Calculated properties

compound, space group, system, theory, remark, result, measured
2H-WSe2, P63/mmc, Cl on Se's site next to interstitial H, DFT (r2SCAN), -, ε(+2/+1) − Ev 0.40 eV; ε(+1/0) − Ev 0.46 eV; acceptor ionization energy (0/−1) 1.05 eV, -
Fm-3m NaBr(110) on Cmc21 BaZnF4(010), -, -, r²SCAN+rVV10 with HSE06 band edges, -, valence band offset of NaBr with respect to BaZnF4 2.85 eV; conduction band offset of NaBr with respect to BaZnF4 1.02 eV, -
hexagonal ScCo3B2, #191, -, DFT (r2SCAN), -, net magnetic moment μ 0.00 μ_B/atom, -
tetragonal HgCu5, #123, -, PBEsol+D3(BJ), -, DOS within ~0.2 eV of EF 0.301 states/eV per atom, -
rhombohedral ZnP2N4, #148, "(02-21) face, top layer P, then N, P and ZnN3", DFT (r2SCAN), -, perpendicular relaxation of the outermost phosphorus atoms away from the slab's central plane -0.53 Å, -
trigonal Ga3AlPAs3, #156, ε_biax = +2% in the (0001) plane, hybrid DFT (HSE06), -, cell volume per atom 23.0 Å³/atom, -
Fm-3m Pd(110) on C2/m MgV2O6(001), -, -, r²SCAN+rVV10, this method failed a lab check: work of separation, W_sep 1.22 J/m², -
tetragonal BaPd3As, #129, -, DFT (r2SCAN), -, principal component of the electric field gradient at the barium site -3.69 ×10²¹ V/m²; ηQ(Ba) 0.00; abs(CQ) for Ba 21.0 MHz; highest-frequency Ba NQR line 10.5 MHz; principal component of the electric field gradient at the arsenic site 2.46 ×10²¹ V/m²; ηQ(As) 0.00, -
orthorhombic Zr2Co5B4, #69, -, DFT (r2SCAN), -, principal component of the electric field gradient at the zirconium site 5.14 ×10²¹ V/m²; ηQ(Zr) 0.15; abs(CQ) for Zr 21.9 MHz; highest-frequency Zr NQR line 6.53 MHz; principal component of the electric field gradient at the boron site 0.93 ×10²¹ V/m²; ηQ(B) 0.68, -
triclinic C10H20MnO12, #2, -, r²SCAN+U+rVV10, -, C45 -10.1 GPa; C46 5.0 GPa; C56 -12.9 GPa, -
K4U3PuS8, R-3m, -, r²SCAN+rVV10, -, mean K Bader volume 20.8 Å^3; mean U Bader volume 21.3 Å^3; mean Pu Bader volume 21.2 Å^3; mean S Bader volume 32.2 Å^3, -
monoclinic C12H18BaN8O10, #5, -, r²SCAN+rVV10, -, mean net atomic charge of Ba from Bader analysis 1.70 e; mean net atomic charge of C from Bader analysis 0.66 e; mean net atomic charge of O from Bader analysis -0.87 e; mean net atomic charge of N from Bader analysis -0.74 e; mean net atomic charge of H from Bader analysis 0.28 e, -
tetragonal CuAl3P2Se2, #115, "vacancy on the P sublattice, at the defect's most favorable μ limit", r²SCAN with HSE06 band edges, further charges may be stable, defect formation energy at mid-gap 4.14 eV, -
monoclinic Sr2PdAmO6, #14, -, DFT (r2SCAN), -, 4d orbital population per Pd atom (occupied states) 7.9; EF-referenced center of mass of the occupied Pd 4d partial DOS -4.52 eV; 6d orbital population per Am atom (occupied states) 1.5; EF-referenced center of mass of the occupied Am 6d partial DOS -4.13 eV; 5f orbital population per Am atom (occupied states) 5.9; EF-referenced center of mass of the occupied Am 5f partial DOS -1.80 eV, -
Ba3WO6, P-1, -, DFT (r2SCAN), -, principal component of the electric field gradient at the tungsten site 4.91 ×10²¹ V/m²; ηQ(W) 0.33, -
cubic Ta6Co16Si7, #225, -, DFT (r2SCAN), -, DOS at EF 0.70 per eV per atom, -
tetragonal CuMnS2, #115, -, DFT (r2SCAN), -, copper 3d density of states at the Fermi energy per eV per copper atom 0.45; manganese 3d density of states at the Fermi energy per eV per manganese atom 0.27; sulfur 3p density of states at the Fermi energy per eV per sulfur atom 0.45, -
tetragonal Ti2In3, #83, -, DFT-PBEsol, without LO-TO splitting, highest Γ-point phonon frequency 242 cm^-1, -
tetragonal Rb2K2OCl2, #139, -, r²SCAN+rVV10 shifted to the HSE06 gap, -, calculated onset–gap separation (E_onset − E_gap) 0.46 eV; direct absorption edge (α = 10 μm⁻¹) 5.94 eV; direct-transition absorption coefficient α(589 nm) 0.00 per μm; ideal solar conversion efficiency of a 0.5 micron thick PV cell without phonon-assisted absorption 11.7 %, -
melt-quenched amorphous indium tin gallium oxide (In0.45Sn0.29Ga0.26O1.645), -, -, r²SCAN+rVV10, a learned potential made the glass, density ρ 6.513 g cm⁻³; Young modulus 110.739 GPa; cation coordination number (mean) 5.535; mean bond length ⟨d⟩ 2.076 Å; formation energy E_f -1.833 eV atom⁻¹, -
orthorhombic Yb3SiO, #62, -, DFT (r2SCAN), -, cell volume per atom 20.1 Å³/atom, volume = 21.21 Å³/atom (diffraction)
monoclinic Hf2ZrIr6Pt3, #12, ε_biax = -0.75% in the (001) plane, DFT-PBEsol, -, lowest ω_opt(Γ) (< 0 if imaginary) 92.17 cm^-1, -
alpha-Al2O3, -, complex formed by a vacancy on the Al sublattice and a Zn atom occupying an Al lattice site, hybrid DFT (HSE06), Zn_Al–v_Al(-4) may not be converged; Zn_Al–v_Al can rearrange into a lower defect; v_Al can rearrange into a lower defect, Eb (energy cost of separating the pair) for EF at midgap -1.08 eV; Eb (energy cost of separating the pair) for EF at the CBM -1.08 eV, -
trigonal RbNaTiF6, #149, -, r²SCAN shifted to the HSE06 gap, -, n∞ 1.42; electronic part of the relative permittivity (εel) 2.02; 589 nm refractive index 1.43; long-wavelength birefringence 0.004; double refraction for 589 nm light 0.004; Abbe number Vd 56, -
VMoC2, P3m1, 2 + 2 superlattice, DFT-PBEsol, -, DOS within ~0.4 eV of EF 0.634 states/eV per atom, -
monoclinic Pd2Pt3Ga, #12, -, DFT (r2SCAN), -, "optical dielectric constant (real part, 633 nm) -14; ε″(633 nm) 22", -
orthorhombic MoPO4, #63, -, r²SCAN+U, without LO-TO splitting, highest Γ-point phonon frequency 1206 cm^-1, -
orthorhombic Ag2SnTeS2, #44, "Sb atom occupying a Sn lattice site, at the defect's most favorable μ limit", r²SCAN+rVV10 with HSE06 band edges, -, energy of formation for net charge +1 with the electron chemical potential at the VBM 0.17 eV; energy of formation for net charge 0 with the electron chemical potential at the VBM 0.59 eV; energy of formation for net charge -1 with the electron chemical potential at the VBM 1.46 eV, -
tetragonal ZrTiAg, #129, -, DFT-PBEsol, -, elastic tensor component C33 194.2 GPa; elastic tensor component C44 57.02 GPa; ν_VRH 0.327; polycrystalline P-wave velocity 4.954 km s⁻¹; transverse wave speed cT in a polycrystalline solid 2.513 km s⁻¹; Debye temperature (elastic) 317.2 K, -
rhombohedral RbIrS2, #166, -, MACE-MPA-0 (machine-learned potential), -, lowest ω_opt(Γ) (< 0 if imaginary) -42.93 cm^-1, -
orthorhombic AgInS2, #33, "indium 3d core state, reference: indium, in space group 139", DFT (r2SCAN), -, binding energy EB (E_VBM = 0) 444.21 eV; XPS chemical shift 0.31 eV; ΔBE (initial-state contribution) -0.60 eV; final-state part of the XPS binding energy shift 0.91 eV, -
cubic ZnS, -, complex formed by H at an interstitial site and an Ag atom occupying a Zn lattice site, hybrid DFT (HSE06), -, total magnetisation (charge state +1) 1 μB; total magnetisation (charge state 0) 0 μB; total magnetisation (charge state -2) 0 μB, -